Q: What does r2SCAN+rVV10 shifted to the HSE06 gap give for RhF₄ in Cmmm?
A: The refractive index in the long-wavelength limit is 1.94, the ion-clamped dielectric constant is 3.76, the index of refraction n for 589 nm light is 2.10, the long-wavelength birefringence is 0.443, the optical birefringence at 589 nm is 0.485 and the direct optical absorption onset E_onset at 1 μm⁻¹ is 2.46 eV.

In the lab, AgCuVO4 (Pnma) shows an ordered moment of 0.13 μB (for Cu, 0.13 K, neutron powder diffraction).
Task: estimate the DFT (r2SCAN) result for AgCuVO4 in Pnma.
Answer: maximum atomic magnetic moment μ_max 0.63 Bohr magnetons, magnetic polarization J 0.00 T and energetic preference for ferromagnetism over the lowest-lying alternative ordering -26 meV per magnetic atom

Task: estimate the DFT (r2SCAN) result for YNaP₂S₆ in P1̄.
Answer: bulk modulus B0 29 GPa

Q: What does r2SCAN+rVV10 give for Pm-3m HoTl(100) on I-42m Cu2CdSiTe4(001) (remark: this method failed a lab check: work of separation)?
A: The work of separation (WoS) is 2.65 J m-2.

Q: What does r2SCAN+rVV10 give for (N₂H₆)Br₂·2H₂O in P2₁/c?
A: The minimum H–O interatomic distance is 0.98 Å, the minimum N–H interatomic distance is 1.05 Å and the minimum H–Br interatomic distance is 2.21 Å.

Experiment gives CaTiSiO5 (P21/c) a formation enthalpy of -2601.4 kJ/mol (298.15 K).
Task: estimate the optB86b-vdW result for CaTiSiO5 in C2/c.
Answer: E_form -3.23 eV per atom

Q: What does DFT (PBEsol) give for Zn₅MgS₆ in C222 (under uniaxial strain of -1% in the [001] direction)?
A: The onset energy of strong light absorption (abs. coeff. 10/μm) is 3.701 eV, the reflectance at 589 nm is 20.92 %, the index of refraction n for 589 nm light is 2.686, the k at 589 nm is 0.003, the index of refraction n for 193 nm light is 2.264 and the k at 193 nm is 2.169.

Q: What does DFT (r2SCAN) give for Au₁₀SrGe₂ in Fmmm?
A: The mean Bader basin volume V_Bader of Sr is 17.9 Å^3, the mean Bader basin volume V_Bader of Au is 20.5 Å^3 and the mean Bader basin volume V_Bader of Ge is 15.2 Å^3.

Q: What does r2SCAN + spin-orbit coupling give for Na₂Se₂ in P6₃/mmc (remark: The undoped crystal's own electrons and holes change the coefficient by 10 μV/K or more up to 10¹⁸ per cm³ at 600 K and up to 10¹⁹ at 900 K, and the second set's often at heavier doping and lower temperature too. Those values, of which some even have their sign reversed, hang on the gap, and on giving electrons and holes the same relaxation time. r2SCAN usually makes a gap too narrow. HSE06 gives these bands a gap of 1.27 eV)?
A: The relaxation-time-normalized electrical conductivity of the undoped crystal parallel to the a axis at 600 K is 0.0028 ×10¹⁸ per Ω m s, the relaxation-time-normalized electrical conductivity of the undoped crystal parallel to the a axis at 900 K is 0.055 ×10¹⁸ per Ω m s, the σc/τ (undoped, 600 K) is 0.0048 ×10¹⁸ per Ω m s and the σc/τ (undoped, 900 K) is 0.11 ×10¹⁸ per Ω m s.

Task: estimate the r2SCAN+U+rVV10 result for K2NaVCl6 in Fm-3m.
Answer: energy above the convex hull 16 meV/atom and crystallographic density Dx 2.40 g/cm³

Q: What does DFT (r2SCAN) give for ZnAu₂La₂ in P4/mbm?
A: The spectral width of the indefinite-permittivity range is 0.00 eV and the mean imaginary part of the interband dielectric function from 800 to 2500 nm is 41.

Q: What does DFT (r2SCAN) give for CdMg₂O₃ in Cc?
A: The electric field gradient Vzz at Cd is 2.69 ×10²¹ V/m² and the electric field gradient asymmetry η at the cadmium nucleus is 0.36.

Task: estimate the r2SCAN+rVV10 result for ThCs₂Cl₈ in C2/m.
Answer: electric field gradient Vzz at Cs -4.99 ×10²¹ V/m², electric field gradient asymmetry η at the cesium nucleus 0.59, size of the Cs NMR quadrupolar coupling CQ 0.414 MHz, highest Cs NQR frequency 0.086 MHz, electric field gradient Vzz at Th 17.2 ×10²¹ V/m² and electric field gradient asymmetry η at the thorium nucleus 0.63

Q: What does hybrid DFT (HSE06) give for Sn₃MnCsO₈ in P1?
A: The size of the largest magnetic moment inside any manganese atomic sphere is 3.35 Bohr magnetons.

Task: estimate the DFT (r2SCAN) result for BaPd2Sn in Pmmn.
Answer: crystallographic density Dx 7.49 g/cm³, energy relative to the most stable decomposition products -34 meV/atom, crystal binding energy relative to isolated atoms 4.11 eV per atom and DOS at EF 0.62 per eV per atom

Task: estimate the r2SCAN shifted to the HSE06 gap result for MnCa₂LiH₆ in Fm3̄m.
Answer: direct optical absorption onset E_onset at 10 μm⁻¹ 4.35 eV, α_direct at λ = 589 nm 0.00 per μm and ideal solar cell efficiency η (thickness L = 0.5 μm, direct absorption) 0.3 %

Task: estimate the r2SCAN with HSE06 band edges result for the point defect Sc_Hf in baddeleyite-type HfO₂.
Answer: zero-phonon line (ZPL) for electron capture at q = 0 4.88 eV, mean phonon energy of the q → q − 1 electron-capture transition with q = 0 51 meV, lower bound on the Huang–Rhys factor S for electron capture in charge state 0 21.3, classical barrier for nonradiative electron capture in the 0 charge state 3.37 eV and photoluminescence peak energy for radiative recombination of a conduction-band electron with the defect in charge state 0 3.80 eV

Q: What does PET-OMAD-S (machine-learned potential) give for PbZnNa₂SeS₃ in Cm?
A: The lowest zone-centre optic mode frequency (negative when imaginary) is 51.52 cm^-1.

Q: What does r2SCAN+rVV10 give for In₂GeTe₆ in C2/c?
A: The elastic constant C11 is 60.4 GPa, the elastic constant C12 is 18.9 GPa, the elastic constant C13 is 13.8 GPa, the elastic constant C22 is 26.7 GPa, the elastic constant C23 is 9.1 GPa and the elastic constant C33 is 16.3 GPa.

Q: What does r2SCAN+U+rVV10 shifted to the HSE06 gap give for FeCs₃Br₅ in I4/mcm?
A: The refractive index in the long-wavelength limit is 1.73, the ion-clamped dielectric constant is 2.98, the index of refraction n for 589 nm light is 1.76, the long-wavelength birefringence is 0.005, the optical birefringence at 589 nm is 0.006 and the Abbe number is 33.

Q: What does r2SCAN shifted to the HSE06 gap give for ReK₃O₄ in I4̄2m?
A: The direct optical absorption onset E_onset at 1 μm⁻¹ is 3.47 eV, the calculated excess of the optical onset over the energy gap is 0.03 eV, the direct optical absorption onset E_onset at 10 μm⁻¹ is 3.54 eV, the α_direct at λ = 589 nm is 0.00 per μm and the ideal solar cell efficiency η (thickness L = 0.5 μm, direct absorption) is 1.4 %.

Q: What does r2SCAN+rVV10 give for Sb₂TeCl in R3̄m?
A: The mean Bader basin volume V_Bader of Sb is 29.9 Å^3, the mean Bader basin volume V_Bader of Te is 39.6 Å^3 and the mean Bader basin volume V_Bader of Cl is 29.7 Å^3.

Q: What does r2SCAN+rVV10 give for AgBi2InSe5 in Cmc21?
A: The electric field gradient Vzz at Ag is 2.42 ×10²¹ V/m², the electric field gradient asymmetry η at the silver nucleus is 0.48, the electric field gradient Vzz at In is 4.64 ×10²¹ V/m², the electric field gradient asymmetry η at the indium nucleus is 0.56, the size of the In NMR quadrupolar coupling CQ is 86.6 MHz and the highest In NQR frequency is 14.1 MHz.

Task: estimate the r2SCAN shifted to the HSE06 gap result for NpCeLi₂S₄ in P2/m.
Answer: calculated excess of the optical onset over the energy gap 0.22 eV, direct optical absorption onset E_onset at 10 μm⁻¹ 2.27 eV, α_direct at λ = 589 nm 2.5 per μm and ideal solar cell efficiency η (thickness L = 0.5 μm, direct absorption) 25.1 %

Task: estimate the hybrid DFT (HSE06) result for AlMn₂Ge in I4mm (under uniaxial strain of +2% in the [110] direction).
Answer: lowest zone-centre optic mode frequency (negative when imaginary) 111.5 cm^-1

Task: estimate the DFT (r2SCAN) result for ZnCa₂SbN in P4/mmm.
Answer: calculated Eg (with SOC) 0.00 eV

Q: What does DFT (r2SCAN) give for Hf2TiNi2Pd2As4 in Pm?
A: The average QTAIM charge of Hf is 1.74 e, the average QTAIM charge of Ti is 1.42 e, the average QTAIM charge of Ni is -0.15 e, the average QTAIM charge of Pd is -0.46 e and the average QTAIM charge of As is -0.92 e.

Task: estimate the DFT (r2SCAN) result for amorphous Fe₀.₇₄Zr₀.₁₂Si₀.₁₄ (remark: a learned potential made the glass).
Answer: cv (harmonic, 500 K) 0.429 J/(g K) and cv (harmonic, 600 K) 0.433 J/(g K)

Q: What does r2SCAN+rVV10 give for SnCl₄·3H₂O in P2₁/c?
A: The E_form is -1.16 eV per atom.

Q: What does DFT (r2SCAN) give for MoTa₆ in I4/mmm?
A: The minimum Ta–Mo interatomic distance is 2.79 Å and the smallest tantalum–tantalum separation d_min is 2.85 Å.

Task: estimate the DD-RSH-CAM result for the point defect Vac_Nd in Bi₂NdO₄Br in P4/mmm (remark: further charges may be stable; 4f levels left out).
Answer: E(3+/2+) - E_VBM 0.06 eV, E_CBM - E(3+/2+) 2.61 eV, E(2+/+) - E_VBM 1.22 eV, E_CBM - E(2+/+) 1.45 eV, E(+/3-) - E_VBM 1.33 eV and E_CBM - E(+/3-) 1.35 eV

Task: estimate the DFT (r2SCAN) result for Ga₃PdNb₂ in P6₃/mmc.
Answer: Nb 4d orbital occupancy per atom 4.3, barycentre of the filled part of the Nb 4d band referenced to the Fermi energy -1.91 eV, Pd 4d orbital occupancy per atom 9.2, barycentre of the filled part of the Pd 4d band referenced to the Fermi energy -4.05 eV, Ga 4s orbital occupancy per atom 0.9 and barycentre of the filled part of the Ga 4s band referenced to the Fermi energy -7.67 eV